Simulation summary

At the DFT-r2SCAN level, HfCuGaAl (Pmmm) shows an energy above hull of 53 meV/atom, a cohesive energy of 4.57 eV/atom, a states at Fermi level of 0.30 per eV per atom, an unenhanced Sommerfeld coefficient of 2.80 mJ/(mol K²), a density of 8.96 g/cm³ and a formation energy with spin-orbit coupling of -0.398 eV/atom. According to DFT-r2SCAN, intermetallic K2Ga2Sn (I4/mmm) has an energy above hull of 90 meV/atom, a cohesive energy of 2.33 eV/atom, a states at Fermi level of 0.25 per eV per atom, an unenhanced Sommerfeld coefficient of 2.95 mJ/(mol K²), a density of 3.53 g/cm³ and a formation energy with spin-orbit coupling of -0.200 eV/atom. At the DFT-r2SCAN level, the yttrium molybdenum nitride YMoN3 (C2/c) shows a vibrational entropy (50 K) of 7.0 J/(mol K), a vibrational entropy (100 K) of 25.0 J/(mol K), a vibrational entropy (200 K) of 64.0 J/(mol K), a vibrational entropy (298 K) of 97.0 J/(mol K), a vibrational entropy (600 K) of 169.5 J/(mol K) and a vibrational entropy (1000 K) of 229.5 J/(mol K). At the PBEsol+DMFT level, ScIrCoIn (F-43m) shows an electronic heat capacity coefficient γ of 4.232 mJ/(mol K²). At the PBEsol+DMFT level, Co3GeTe2 (P63/mmc) shows an electronic heat capacity coefficient γ of 22.110 mJ/(mol K²). As measured, WB (Cmcm) has a superconducting temperature of 2.8 K (by magnetic measurements). As measured, WB (I41/amd) has a Sommerfeld coefficient of 2.12 mJ/(mol K²). According to Eliashberg theory (on r2SCAN's linear response, with PBEsol's spin-orbit correction), beta-tungsten monoboride (Cmcm) (spin-orbit: if heavy) has a superconducting temperature by isotropic Eliashberg theory of 6.3 K, a superconducting temperature by anisotropic Eliashberg theory in r2SCAN, with any correction for spin-orbit coupling of 6.7 K, an electron-phonon coupling λ of 0.69, a logarithmic mean energy of the phonons that couple in r2SCAN, with any correction for spin-orbit coupling of 23.5 meV, a Sommerfeld coefficient γ in r2SCAN, with any correction for spin-orbit coupling of 3.13 mJ/(mol K²) and a London penetration depth without defects of 36 nm. According to DFT-r2SCAN, intermetallic MoNi4Pt4 (I4/mmm) has an energy above hull of 110 meV/atom, a cohesive energy of 5.31 eV/atom, a states at Fermi level of 1.08 per eV per atom, an unenhanced Sommerfeld coefficient of 22.86 mJ/(mol K²), a density of 15.31 g/cm³ and a formation energy with spin-orbit coupling of -0.085 eV/atom. At the PBEsol+DMFT level, a (10-10)-cut slab of intermetallic Sc2Co3Al (ca. 9 Å thick, in the ordered crystal's own setting, outermost Co sites occupied by Ni) shows an electronic heat capacity coefficient γ of 18.444 mJ/(mol K²). At the DFT-r2SCAN level, GeNb4Se8 (P63/mmc) shows an energy above hull of 15 meV/atom, a cohesive energy of 4.75 eV/atom, a states at Fermi level of 0.35 per eV per atom, an unenhanced Sommerfeld coefficient of 10.9 mJ/(mol K²) and a density of 6.01 g/cm³. At the PBEsol+DMFT level, the (001) surface of PdTeI (P42/mmc) (8.4 Å film) shows an electronic heat capacity coefficient γ of 5.802 mJ/(mol K²). According to PBEsol+DMFT, intermetallic PdPt5 (C2/m) has an electronic heat capacity coefficient γ of 26.214 mJ/(mol K²). At the DFT-r2SCAN level, the titanium palladium germanide TiPd8Ge2 (C2/m) shows an energy above hull of 52 meV/atom, a cohesive energy of 4.60 eV/atom, a states at Fermi level of 0.34 per eV per atom, an unenhanced Sommerfeld coefficient of 8.9 mJ/(mol K²) and a density of 10.48 g/cm³. At the DFT-r2SCAN level, intermetallic CaCu3Ga4 (P4/mmm) shows an energy above hull of 75 meV/atom, a cohesive energy of 3.38 eV/atom, a states at Fermi level of 0.36 per eV per atom, an unenhanced Sommerfeld coefficient of 6.72 mJ/(mol K²) and a density of 6.29 g/cm³. According to DFT-r2SCAN, the titanium iron antimonide Ti2FeSb (P21/m) has an energy above hull of 137 meV/atom, a cohesive energy of 4.44 eV/atom, a states at Fermi level of 0.53 per eV per atom, an unenhanced Sommerfeld coefficient of 5.00 mJ/(mol K²), a density of 6.85 g/cm³ and a formation energy with spin-orbit coupling of -0.296 eV/atom. According to PBEsol+DMFT, Ta2NbCN2 (Ama2) has an electronic heat capacity coefficient γ of 3.138 mJ/(mol K²). At the r2SCAN, harmonic, at constant volume level, Ti3ZnC2 (P63/mmc) (element: Zn, at: M) shows a harmonic heat capacity at 298 K by r2SCAN of 113.4 J/(mol K). According to DFT-r2SCAN, Ti2Cu2Ga (P4/mbm) has an energy above hull of 93 meV/atom, a cohesive energy of 4.21 eV/atom, a states at Fermi level of 0.44 per eV per atom, an unenhanced Sommerfeld coefficient of 5.20 mJ/(mol K²) and a density of 6.72 g/cm³. Experiment gives Zr2Co (I4/mcm) a Sommerfeld coefficient of 27.99 mJ/(mol K²) (at a low temperature, by calorimetry). According to PBEsol+DMFT, intermetallic Zr2Co (I4/mmm) has an electronic heat capacity coefficient γ of 14.271 mJ/(mol K²). According to PBEsol+DMFT, intermetallic LuCo4Ga (F-43m) has an electronic heat capacity coefficient γ of 68.46 mJ/(mol K²). At the PET-MAD, harmonic, at constant volume, on a structure that the potential relaxed and DFT didn't level, the ruthenium palladium phosphide RuPd3P5 (Pc) shows a harmonic heat capacity at 298 K by a learned potential of 197.1 J/(mol K). According to DFT-r2SCAN, intermetallic La3Ru2Au (P4/mmm) has an energy above hull of 80 meV/atom, a cohesive energy of 5.02 eV/atom, a states at Fermi level of 0.36 per eV per atom, an unenhanced Sommerfeld coefficient of 5.10 mJ/(mol K²), a density of 9.48 g/cm³ and a formation energy with spin-orbit coupling of -0.385 eV/atom. According to r2SCAN, harmonic, at constant volume, Mo3C2 (C2/m) has a harmonic heat capacity at 298 K by r2SCAN of 96.5 J/(mol K). Experiment gives NbSi2 (P6222) a Sommerfeld coefficient of 3.45 mJ/(mol K²) (low-temperature specific heat). According to r2SCAN with the coupling to phonons, hexagonal niobium disilicide has a Sommerfeld coefficient γ in r2SCAN of 3.14 mJ/(mol K²). According to DFT-r2SCAN, intermetallic V5FeRu6 (Cmmm) has an energy above hull of 14 meV/atom, a cohesive energy of 5.76 eV/atom, a states at Fermi level of 0.89 per eV per atom, an unenhanced Sommerfeld coefficient of 25.1 mJ/(mol K²) and a density of 9.50 g/cm³. At the DFT-r2SCAN level, CdBeO2 (Pna21) shows a vibrational entropy (50 K) of 6.8 J/(mol K), a vibrational entropy (100 K) of 20.0 J/(mol K), a vibrational entropy (200 K) of 46.4 J/(mol K), a vibrational entropy (298 K) of 70.4 J/(mol K), a vibrational entropy (600 K) of 127.2 J/(mol K) and a vibrational entropy (1000 K) of 174.8 J/(mol K). At the harmonic phonons in HSE06 (as a correction to r2SCAN's) level, the rubidium copper titanium sulfide Rb2Cu2TiS4 (P42/mcm) shows a vibrational entropy at 298 K by HSE06 of 319.5 J/(mol K), a harmonic heat capacity at 298 K by HSE06 of 206.1 J/(mol K), a ratio of the lowest phonon gap's upper edge to its lower (1 if there is no gap) by HSE06 of 1.06, a highest phonon at Γ without the LO shift by HSE06 of 456 cm⁻¹, a most imaginary phonon (negative, or 0 if there is none) by HSE06 of 0 cm⁻¹ and a lowest optical phonon at Γ (negative if imaginary) by HSE06 of 36 cm⁻¹. At the r2SCAN+rVV10 level, Ca2N (R-3m) shows an energy above hull of 0.0 meV/atom, a cohesive energy of 4.01 eV/atom, a states at Fermi level of 0.27 per eV per atom, an unenhanced Sommerfeld coefficient of 1.89 mJ/(mol K²) and a density of 2.20 g/cm³. At the PBEsol+DMFT level, intermetallic Ni4Pt4Cu (I4/mmm) ((110) in-plane biaxial strain of -3%) shows an electronic heat capacity coefficient γ of 70.524 mJ/(mol K²). According to DFT-r2SCAN, Pd7InP2Te2 (I4/mmm) has an energy above hull of 49 meV/atom, a cohesive energy of 4.00 eV/atom, a states at Fermi level of 0.26 per eV per atom, an unenhanced Sommerfeld coefficient of 7.3 mJ/(mol K²), a density of 8.79 g/cm³ and a formation energy with spin-orbit coupling of -0.467 eV/atom. At the DFT-r2SCAN level, Ba4PdIn (P21/m) shows an energy above hull of 64 meV/atom, a cohesive energy of 2.83 eV/atom, a states at Fermi level of 0.93 per eV per atom, an unenhanced Sommerfeld coefficient of 13.14 mJ/(mol K²) and a density of 5.15 g/cm³. At the first-order quasi-harmonic phonons in HSE06 (with r2SCAN's k-mesh correction) level, the zinc beryllium sulfide ZnBe2S3 (Imm2) shows a mean linear thermal expansion at 300 K by HSE06 of 6.8 10⁻⁶/K, a mean linear thermal expansion from 300 to 1000 K by HSE06 of 8.6 10⁻⁶/K, a mean Grüneisen parameter at 300 K by HSE06 of 0.88, a thermal pressure coefficient at 300 K by HSE06 of 1.78 MPa/K, a Reuss bulk modulus at 300 K by HSE06 of 86.5 GPa and a heat capacity at constant pressure at 300 K by HSE06 of 118.8 J/(mol K). At the r2SCAN+DMFT at 600 K with a fixed double counting level, Ti4Mn2N (Fd-3m) (double counting: fixed, bands: r2scan, kelvin: 600) shows a magnetic ions' share of the states at the poorer edge of the gap by DMFT, taken as 0 if there is no gap or a wide band sets it of 0.00 % and an electronic heat capacity coefficient by DMFT of 21.7 mJ/(mol K²).